Calculated properties

With r²SCAN+rVV10, we obtain for SiBr3 (C2/m) a CB effective mass m_e* at 4° from the a* direction of 0.82 m_e, an electron effective mass m_e* along the b direction of 0.91 m_e and an electron effective mass along a direction 4° from [001] of 1.8 m_e.
With r²SCAN with HSE06 band edges, we obtain for F on O's site in SrHfSi3O9 (P-6c2) (site 12l at 0.09 0.39 0.12, in the growth that favours it most) a formation energy (E_F = E_g/2) of 0.41 eV.
With r²SCAN+U, we obtain for Sr2Mn(PO4)(P2O7) (P21/c) an energy above the ground-state hull of 0.0 meV atom⁻¹ and a density of 3.85 g/cm^3.
With DFT-r2SCAN, we obtain for Zn2Ga2Bi (I4/mmm) a nearest-neighbour spacing d(Zn–Zn) of 2.49 angstrom, a minimum zinc–gallium bond distance d_min of 2.65 angstrom and a minimum zinc–bismuth bond distance d_min of 3.13 angstrom.
Calculations on Ga2Ti2O7 (C2/m) with DFT-HSE06 yield an avg. NN distance at the Ga site (6 neighbors) of 2.044 angstrom.
Calculations on SbB3O6 (C2) (calculated at 600 K) with DFT-r2SCAN yield a median group velocity of heat-carrying phonons of 3.5 km/s.
Calculations on Ti3InGa2 (P4/mmm) with DFT-r2SCAN yield an ε_1 at 633 nm of 3.0 and an absorptive part ε_2 of the complex permittivity for 633 nm light of 17.
Calculations on NaBaScSi2O7 (P21/m) with DFT-r2SCAN yield a static relative permittivity of 15.7.
With HSE06+D3, we obtain for Cs6Sb2Se7 (P21) a calculated energy band gap of 2.08 eV.
Calculations on Sc3Ir2Sn3 (P-62m) with DFT-r2SCAN yield a perceptual lightness L* of 76, a CIE 1976 a* coordinate of 3, a b* of 1 and a C*_ab of 3.
With r²SCAN with HSE06 band edges, we obtain for N at the Sb position (N_Sb) in half-Heusler TaRuSb (at the allowed chemical potentials that minimize its formation energy) (remark: further charges may be stable) an E_form at the VBM (q = -2) of 8.06 eV, an E_form at the VBM (q = -3) of 9.09 eV and an E_form at the VBM (q = -4) of 10.25 eV.
Calculations on the (001) surface of Pt2RhSb (P4/mmm) (ending in 2 Pt over RhSb) with DFT-r2SCAN yield a work function of 5.33 eV.
With GFN1-xTB (tight binding), we obtain for zinc-blende GaAs (remark: without LO-TO splitting) an ω_max(Γ) of 213 cm^-1. Experimentally, it has a highest zone-centre phonon of 268.2 cm⁻¹ (far-infrared ellipsometry).
Calculations on TaW (Fd-3m) with DFT-r2SCAN yield a plasma frequency ω_p of 7.9 eV, an RMS Fermi speed of 0.74 ×10⁶ m/s, a density of states at the Fermi level for both spins of 0.72 per eV per atom, an electron–phonon mass-enhancement parameter λ of 0.40, a transport e-ph coupling strength (λ_tr) of 0.39 and an energy below which phonons contribute 50% of the transport coupling constant λ_tr of 18 meV.
With DFT-r2SCAN, we obtain for HfZr2TiN4 (P2/m) a Ti NQCC (absolute value) of 1.25 MHz and a highest Ti NQR frequency of 0.265 MHz.
With DFT-r2SCAN, we obtain for the 99Ru Mössbauer spectrum of Ta4Ru5Ge (P4/mmm) an average Mössbauer isomer shift (IS) referenced to ruthenium metal of -0.12 mm/s.
Calculations on CoIrO4 (Cmmm) with r²SCAN+U yield an average volume per atom of 10.4 Å3/atom.
Calculations on LiAgGa2S4 (I-42m) with GW (G0W0@r²SCAN) yield a calculated energy band gap of 2.92 eV.
With DFT-r2SCAN, we obtain for CoNi (C2/m) an optical absorption per unit volume of a small spherical particle in water between 400 and 700 nm of 11 μm²/μm³ and an optical absorption per unit volume of a small spherical particle in water between 700 and 1350 nm of 3.6 μm²/μm³.
With r²SCAN+U, we obtain for Ca2MgFeO6 (C2/m) a density of 3.92 g/cm^3.
With DFT-r2SCAN, we obtain for the (10-11) surface of Sc6WO12 (R-3) (ending in 2 O over Sc) an O surface-atom displacement along the outward normal, referenced to the slab center of -0.06 angstrom.
Calculations on YAg2(112) (I4/mmm) with DFT-r2SCAN yield a work function of 2.97 eV.
With DFT-PBEsol, we obtain for Be5Se2Te3 (I-4m2) (remark: without LO-TO splitting) an ω_max(Γ) of 564 cm^-1.
Calculations on AgMo6Se6 (C2/m) with r²SCAN+rVV10 yield a V_zz at the Ag nucleus of -6.69 ×10²¹ V/m² and an asymmetry parameter of the electric field gradient at Ag of 0.37.